Computed values

Compound & Symmetry & Case & measured & Theory & Formation energy per atom [eV/atom] \\
\hline
Zr$_5$Sn$_3$C & No. 193 & - & - & r²SCAN & -0.77 \\
BaPtZn & No. 187 & - & - & BLYP & -0.94 \\
Ag$_3$AuS$_2$ & No. 72 & - & - & HSE06 & -0.12 \\
Na$_3$GdI$_6$ & No. 5 & - & - & r2SCAN+rVV10 & -1.51 \\
ZrSnSe2S2 & P-4 & 2 + 2 superlattice & - & PET-OMat-S (machine-learned potential) & -0.71 \\
Hg$_2$SnSiAs$_4$ & No. 82 & - & - & SG4 & 0.03 \\
Al$_2$CS & No. 122 & - & - & LDA & -0.69 \\
Au$_6$In$_5$ & No. 12 & - & - & MACE-MPA-0 (machine-learned potential) & -0.19 \\
Li$_3$FeN$_2$ & No. 115 & - & - & r²SCAN & -0.51 \\
2H delafossite AgAlO$_2$ & - & - & - & PBEsol+D3 & -2.19 \\
YC & No. 33 & - & - & r2SCAN+rVV10 & -0.39 \\
PtRhB2 & I-4m2 & - & - & r²SCAN & -0.11 \\
Ag$_3$CuCl$_4$ & No. 121 & - & - & r2SCAN+rVV10 & -0.60 \\
bismuthinite (Bi$_2$S$_3$) & No. 62 & - & formation enthalpy = -143.1 kJ/mol (298 K, tabulated standard enthalpy of formation) & r2SCAN+rVV10 & -0.45 \\
Mg5SSe4 & R3m & - & - & PBEsol & -1.25 \\
rock-salt PbSe & - & - & formation enthalpy = -98.5 kJ/mol (298.15 K) & RPA@r2SCAN & -0.64 \\